Ag₃LiNa₂Cl₆ (space group C2/m, #12) / HSE / calculated least direct gap: 4.25 eV / calculated band gap with spin-orbit coupling: 4.04 eV
spinel zinc cobaltite / r2SCANh / calculated least direct gap: 3.20 eV [measured: ZnCo2O4 (Fd-3m): optical gap 2.26 eV (film, optical transmission)]
Ni₃ZnO₇ (space group R-3, #148) / r2SCAN+U / calculated least direct gap: 1.49 eV
TlPbI₃ (thallium lead iodide) (space group Cmcm, #63), on the r2SCAN+rVV10 structure / r2SCANh / calculated least direct gap: 2.96 eV [measured: band gap 2.25 eV (single crystal)]
low-pressure magnesium boron nitride / HSE / calculated least direct gap: 2.53 eV / calculated band gap with spin-orbit coupling: 2.52 eV
AgIBr (space group P-1, #2) / r2SCAN+rVV10 / calculated least direct gap: 1.11 eV / calculated band gap with spin-orbit coupling: 0.90 eV
RbAcCuO3 (space group C2/m) / HSE / calculated least direct gap: 3.27 eV / calculated band gap with spin-orbit coupling: 3.06 eV
C₁₆H₁₄INO (space group P2₁, #4) / r2SCAN+rVV10 / calculated least direct gap: 3.42 eV / calculated band gap with spin-orbit coupling: 3.38 eV
In₄Ba₅Te₄S₇ (space group Imm2, #44), on the r2SCAN+rVV10 structure / HISS / calculated least direct gap: 2.39 eV [measured: band gap 2.13 eV (optical absorption edge)]
GdV2O4 (space group Fddd) / r2SCAN+U / calculated least direct gap: 0.82 eV
La₄N₂Se₂S (space group C2/m, #12) / r²SCAN / calculated least direct gap: 1.19 eV
HfNbP₃O₁₂ (space group R3c, #161) / r²SCAN / calculated least direct gap: 3.59 eV / calculated band gap with spin-orbit coupling: 3.57 eV
C₁₅H₁₈N₂O₄S (space group P-1, #2) / r2SCAN+rVV10 / calculated least direct gap: 3.05 eV
BiCuOS (bismuth copper oxysulfide) (space group C222₁, #20) / HSE / calculated least direct gap: 2.01 eV / calculated band gap with spin-orbit coupling: 1.57 eV / calculated least direct gap with spin-orbit coupling: 1.73 eV [measured: BiCuOS (P4/nmm): band gap 1.07 eV (powder, infrared diffuse reflectance); BiCuOS (tetragonal ZrCuSiAs type, P4/nmm): band gap 1.1 eV (powder, 300 K, UV-Vis diffuse reflectance)]
InScS₃ (space group R3c, #161) / HSE / calculated least direct gap: 2.73 eV / calculated band gap with spin-orbit coupling: 2.71 eV
BiSF (space group P63/mmc) / r²SCAN / calculated least direct gap: 2.10 eV / calculated band gap with spin-orbit coupling: 1.05 eV
PtAg₂I₆ (space group P-31m, #162) / HSE / calculated least direct gap: 1.38 eV / calculated band gap with spin-orbit coupling: 1.15 eV / calculated least direct gap with spin-orbit coupling: 1.37 eV
TlGeF₅ (space group C2/c, #15) / HSE / calculated least direct gap: 5.65 eV / calculated band gap with spin-orbit coupling: 5.53 eV
LiAlSe₂ (lithium aluminum selenide) (space group Pna2₁, #33) / HSE / calculated least direct gap: 4.17 eV [measured: band gap 3.6 eV (powder, optical band gap)]
ZnNiGaO4 (space group C2/c) / HSE / calculated least direct gap: 2.22 eV
CrSiAsO (space group Pmc2₁, #26) / HSE / calculated least direct gap: 0.26 eV
SrCaF4 (space group P4/mmm) / HSE / calculated least direct gap: 9.08 eV / calculated band gap with spin-orbit coupling: 9.05 eV
InSrLiO₃ (space group P2₁/m, #11) / r²SCAN / calculated least direct gap: 3.37 eV
Li2HfO3 (space group C2/m) / HSE / calculated least direct gap: 6.32 eV